DFT results

- Cs₂KAlCl₆ (#225): r²SCAN lowest ω_opt(Γ) (< 0 if imaginary) 34.07 cm⁻¹, average linear thermal expansion coefficient at room temperature 31.64 ×10⁻⁶ K⁻¹, average Grüneisen parameter at room temperature 1.609, constant-pressure heat capacity at room temperature 246.7 J/(mol K), standard entropy at 298.15 K 414.9 J/(mol K)
- pyrope (Mg₃Al₂Si₃O₁₂): r²SCAN, harmonic upper edge divided by lower edge of the lowest-frequency gap in the r2SCAN phonon spectrum (set to 1 without a gap) 1.21, phonon zero-point energy computed with the r2SCAN functional 90.0 meV atom⁻¹, S_vib(298 K, r2SCAN) 268 J/(mol K); vs experiment: standard entropy 266.4 J/(mol K) (298.15 K, evaluated table of thermochemical data)
- Co₂Zn₃Ga₇ (#15): r²SCAN hull distance 38 meV atom⁻¹, cohesive energy of the solid 2.90 eV per atom, total density of states (TDOS) at EF 0.36 per eV per atom, unrenormalized Sommerfeld coefficient γ0 10.1 mJ/(mol K²), mass density 6.99 g/cc
- LaIrZn₂ (#160): r²SCAN hull distance 76 meV atom⁻¹, cohesive energy of the solid 4.00 eV per atom, total density of states (TDOS) at EF 0.62 per eV per atom, unrenormalized Sommerfeld coefficient γ0 5.88 mJ/(mol K²), mass density 9.23 g/cc, formation energy E_f calculated with spin–orbit coupling (SOC) -0.486 eV per atom
- Ca4AlGe3 (Pmm2): r²SCAN hull distance 15 meV atom⁻¹, cohesive energy of the solid 3.62 eV per atom, total density of states (TDOS) at EF 0.23 per eV per atom, unrenormalized Sommerfeld coefficient γ0 4.40 mJ/(mol K²), mass density 3.30 g/cc
- a-Sn₀.₄₁Al₀.₂₆In₀.₁₈Zn₀.₁₅O₁.₆₃: r²SCAN+rVV10 (remark: a learned potential made the glass) vibrational entropy at 300 K 2.27 k_B per atom, zero-point energy 71.5 meV atom⁻¹
- RbNb2PS10 (Pc): r²SCAN vibrational entropy S_vib at T = 50 K 62 J/(mol K), vibrational entropy S_vib at T = 100 K 143 J/(mol K), vibrational entropy S_vib at T = 200 K 290 J/(mol K), vibrational entropy S_vib at T = 298 K 402 J/(mol K), vibrational entropy S_vib at T = 600 K 626 J/(mol K), vibrational entropy S_vib at T = 1000 K 799 J/(mol K)
- HfTa₃Fe₈ (#160): r²SCAN hull distance 10 meV atom⁻¹, cohesive energy of the solid 5.75 eV per atom, total density of states (TDOS) at EF 0.86 per eV per atom, unrenormalized Sommerfeld coefficient γ0 24.4 mJ/(mol K²), mass density 11.83 g/cc, formation energy E_f calculated with spin–orbit coupling (SOC) -0.121 eV per atom
- SrPt₄In (#216): r²SCAN hull distance 49 meV atom⁻¹, cohesive energy of the solid 5.18 eV per atom, total density of states (TDOS) at EF 0.32 per eV per atom, unrenormalized Sommerfeld coefficient γ0 4.50 mJ/(mol K²), mass density 14.39 g/cc, formation energy E_f calculated with spin–orbit coupling (SOC) -0.656 eV per atom
- Rb₂U₃Po₆ (#12): r²SCAN+rVV10 hull distance 23 meV atom⁻¹, cohesive energy of the solid 4.00 eV per atom, total density of states (TDOS) at EF 0.43 per eV per atom, unrenormalized Sommerfeld coefficient γ0 11.1 mJ/(mol K²), mass density 7.46 g/cc, formation energy E_f calculated with spin–orbit coupling (SOC) -0.778 eV per atom
- Ni3VO4(AsO4) (C2/m): r²SCAN+U vibrational entropy S_vib at T = 50 K 8 J/(mol K), vibrational entropy S_vib at T = 100 K 43 J/(mol K), vibrational entropy S_vib at T = 200 K 136 J/(mol K), vibrational entropy S_vib at T = 298 K 221 J/(mol K), vibrational entropy S_vib at T = 600 K 410 J/(mol K), vibrational entropy S_vib at T = 1000 K 566 J/(mol K)
- V4Pd (Fmmm): PBEsol+DMFT electronic specific heat coefficient Cel/T 18.040 mJ/(mol K²)